Experimentally, AlH4Na (I41/a) has a density of 1.24 g/cm³ (298 K). HSE06 hybrid DFT predicts that alpha-AlH$_4$Na has a calculated minimum direct band gap of 5.97 eV, a ρ of 1.31 g cm⁻³ and a formation energy with respect to competing phases of -19 meV/atom.
In experiments on La2O2Se (P-3m1), the volume is 20.44 Å³/atom (diffraction). DFT (PBE) gives La2O2Se (Pnma) a mean atomic volume of 20.5 Å3/atom.